First-principles data

C7H14ClNO2 [P21/m] by r2SCAN+rVV10 -> nearest neighbours (H–O) 1.00 Å, nearest neighbours (H–N) 1.03 Å, nearest neighbours (C–H) 1.09 Å, nearest neighbours (C–O) 1.21 Å, nearest neighbours (C–N) 1.50 Å, nearest neighbours (H–Cl) 2.01 Å
Sr2LaSi6 [#191] by r²SCAN -> resistivity times mean free path along worst axis 31.2 ×10⁻¹⁶ Ω m²
NaBaFeAmO6 [F-43m] by r2SCAN+U shifted to the HSE06 gap -> direct absorption at 589 nm 0.51 per μm, efficiency of an ideal solar cell 0.5 μm thick by direct absorption 23.1 %
TaTe2Cl6 [#2] by HSE -> calculated least direct gap 1.27 eV, calculated band gap with spin-orbit coupling 1.33 eV, calculated least direct gap with spin-orbit coupling 1.33 eV
NaCrCl4 [#15] by r2SCAN+U+rVV10 -> formation energy -1.60 eV/atom
Er2Au [Pnma] by r²SCAN -> resistivity times mean free path along worst axis 29.0 ×10⁻¹⁶ Ω m²
CTAS (Ca3Al3TaSi2O14), free carriers (electrons) by HSE06 + spin-orbit coupling -> Seebeck coefficient at 300 K (doping 1e+18 per cm³) -738 μV/K, Seebeck coefficient at 300 K (doping 1e+19 per cm³) -540 μV/K, Seebeck coefficient at 300 K (doping 1e+20 per cm³) -344 μV/K, Seebeck coefficient at 300 K (doping 1e+21 per cm³) -155 μV/K
YAuPb [F-43m] by HSE06 + spin-orbit coupling -> undoped carriers of each sign (300 K) 6e+19 per cm³, undoped carriers of each sign (600 K) 8.9e+19 per cm³, undoped carriers of each sign (900 K) 1.3e+20 per cm³
ZrNbCB [P4/mmm] by GGA-PBEsol -> lowest optical phonon at the zone centre (negative if imaginary) 208.8 cm⁻¹, resistivity from phonons at 300 K (in the basal plane) 30.67 μΩ cm, resistivity from phonons at 300 K (along c) 25.05 μΩ cm, electron-phonon coupling constant λ 0.375, electrons' mean free path at 300 K 11.37 nm
cubic perovskite SrZrO3, p-type carriers by HSE06 + spin-orbit coupling -> Seebeck coefficient at 600 K (doping 1e+18 per cm³) 803 μV/K, Seebeck coefficient at 600 K (doping 1e+19 per cm³) 605 μV/K, Seebeck coefficient at 600 K (doping 1e+20 per cm³) 407 μV/K, Seebeck coefficient at 600 K (doping 1e+21 per cm³) 212 μV/K
Zr6GaSn [#200] by r²SCAN -> formation energy -0.35 eV/atom
Sc3RhGa3 [C2/m] by r²SCAN -> resistivity times mean free path along worst axis 49.8 ×10⁻¹⁶ Ω m²
MnBr2 [#164] by LAK -> lattice constant a 3.924 Å, lattice constant c 6.292 Å [experiment: a = 3.869 Å (CdI2 type)]
SrMoO3(SeO3) [#2] by r²SCAN -> elastic constant (C45) 1.4 GPa, elastic constant (C46) 5.9 GPa, elastic constant (C56) 3.7 GPa
cubic perovskite CsPbCl3 by BEEF-vdW -> isotropic shear modulus 10.0 GPa, isotropic Young's modulus 26.0 GPa, isotropic Poisson's ratio 0.300, elastic constant C11 47.7 GPa, elastic constant C12 8.6 GPa, elastic constant C13 8.6 GPa [experiment: shear modulus = 5.67 GPa (cubic perovskite, single crystal, 323 K, isotropic Hill average from single-crystal elastic constants, ultrasonic pulse), Poisson's ratio = 0.373 (cubic perovskite, single crystal, 323 K, isotropic Hill average from single-crystal elastic constants, ultrasonic pulse)]
Ca3LaGaSb4 [#161] by r²SCAN -> density 4.78 g/cm³, energy above competing phases 18 meV/atom, cohesive energy 3.67 eV/atom
HfNiAs [Pnma] by r²SCAN -> elastic constant (C11) 277 GPa, elastic constant (C12) 141 GPa, elastic constant (C13) 113 GPa, elastic constant (C22) 276 GPa, elastic constant (C23) 150 GPa, elastic constant (C33) 258 GPa
C7H4N2O2Se [#4] by r2SCAN+rVV10 -> elastic constant (C46) 0.8 GPa
Ti2CuH2 [#139] by r²SCAN -> states at the Fermi level 0.48 per eV per atom
A15 Cr3Pt [#223] by HSE -> density of states within about 0.4 eV of the Fermi level 1.076 states/eV per atom
BaAg2Al [R-3m] by r²SCAN -> formation energy -0.26 eV/atom
MnFe3Ga2 [#15] by r²SCAN -> mean Bader basin volume (Mn) 11.8 Å³, mean Bader basin volume (Fe) 12.2 Å³, mean Bader basin volume (Ga) 13.5 Å³
wolframite-type MgWO4 [#13], using the r2SCAN-rVV10 relaxed structure by r²SCAN (remark: of the electrons alone, at long wavelengths) -> refractive index 2.03, birefringence 0.212 [experiment: refractive index = 2.016 (at 1064 nm, middle principal value, prisms)]
Ga3Ag electrode on amorphous Al2O3 by r²SCAN (remark: a learned potential made the glass) -> work function of the parted electrode 4.207 eV, unrelaxed work of separation 0.802 J/m²